HSE predicts that Gd₂Si₂O₇ (space group C2/m, no. 12) has an ε∞ of 3.03, a real part of the refractive index of 1.74, a double refraction of 0.068, a normal-incidence reflectivity from ε∞ of 0.073 and a high-frequency polarizability α∞ of 14.3 Å³ per formula unit.
r²SCAN gives Ca4AgSnN2 (space group Amm2) a mean atomic volume of 21.4 Å3/atom.
r²SCAN with HSE06 band edges gives a vanadium-for-Zr substitution in barium zirconium nitride BaZrN₂ (space group P4/nmm, no. 129) (remark: further charges may be stable) a ZPL (h⁺ capture at q = 0) of 1.52 eV, a Franck–Condon relaxation energy on hole trapping by the 0 charge state of 0.37 eV, a ⟨ħω⟩ (h⁺ capture, initial q = 0) of 74 meV, a lower-bound Huang-Rhys factor for capture of a hole by the defect with charge 0 of 4.9, a classical barrier for nonradiative hole capture in charge state 0 of 0.90 eV and a peak photon energy emitted if hole capture by the 0 charge state is radiative of 1.15 eV.
HSE06+BSE gives the cesium gold sulfide CsAuS (space group Cmcm, no. 63) a binding energy Eb of the lowest-energy direct exciton of 0.565 eV.
HSE predicts that a F-for-Se substitution in Ba₄In₂Te₂Se₅ (space group P4/mbm, no. 127) (site at 0 0 0, multiplicity 2, Wyckoff letter a) has a (+1/-1) CTL above the VBM of 2.22 eV and a (+1/-1) CTL below the CBM of 0.45 eV.
r²SCAN+rVV10 gives amorphous Si₀.₅₅B₀.₄₅O₁.₇₇₅ (remark: a learned potential made the glass) a longitudinal sound velocity vl of 4.80 km s⁻¹ and a S-wave velocity of 2.88 km s⁻¹.
r²SCAN predicts that X2-Y₂SiO₅ has a lattice vibrational free energy at 50 K of 76 meV per atom, a lattice vibrational free energy at 100 K of 75 meV per atom, a lattice vibrational free energy at 200 K of 67 meV per atom, a lattice vibrational free energy at 298 K of 51 meV per atom, a lattice vibrational free energy at 600 K of -29 meV per atom and a lattice vibrational free energy at 1000 K of -190 meV per atom.
GGA-PBEsol gives MgO (space group Fm-3m) a mean atomic volume of 9.3 Å3/atom. As measured, it has a volume of 9.34 Å³/atom (296 K, diffraction).